Calculated properties

SrY3Ag4 [P4/mmm, no. 123] | r2SCAN | width of the hyperbolic region 0.00 eV | mean interband ε″ (800–2500 nm) 24
Ba2PO3N [Pnma, no. 62] | r2SCAN | electron Fröhlich coupling constant 5.02 | polaron binding energy for electrons 241 meV | Frohlich coupling strength for holes 5.71 | averaged LO-phonon energy E_LO 45 meV
La4SeS3At4 [Cm, no. 8] | r2SCAN+D3(BJ) | cell volume per atom 37.1 Å3/atom
La4Se5S [Pm] | r2SCAN | minimum optical phonon frequency ω_min at the Γ point (imaginary modes negative) 55.00 cm-1
MgB2 [I41/amd, no. 141] | isotropic Eliashberg theory in r2SCAN | superconducting critical temperature T_c from the isotropic Eliashberg equations 0.4 K; vs observed: MgB2 (P6/mmm): superconducting temperature 39 K (by resistivity and magnetic susceptibility, on a polycrystal)
CrPd8(100) slab [I4/mmm, no. 139], 8.2-Å-thick slab | PBEsol+DMFT (remark: not the ground state) | largest persistent d-electron local moment in the paramagnet 4.358 Bohr magnetons | instantaneous d-shell moment (maximum over sites) 4.441 Bohr magnetons
CaZn2.5Ni2.5 [P6/mmm, no. 191], disordered solid solution | r2SCAN | mixing energy per atom (ΔE_mix) -71.4 meV per atom | alloy interaction parameter -0.343 eV per shared site | total spin moment per atom 0.00 μ_B/atom | theoretical density 6.50 g/cm³ | deviation from Vegard's law, (V − V_Vegard)/V_Vegard -1.4 %
CsPu2Cl7 [Cmmm] | r2SCAN+rVV10 shifted to the HSE06 gap | real part of the refractive index for E ∥ a at 589 nm 1.73 | refractive index along the b axis at 589 nm 1.74 | refractive index n in the crystallographic c direction at λ = 589 nm 1.71; vs observed: CsPu2Cl7 (phase not stated): refractive index 1.85 (at 589 nm)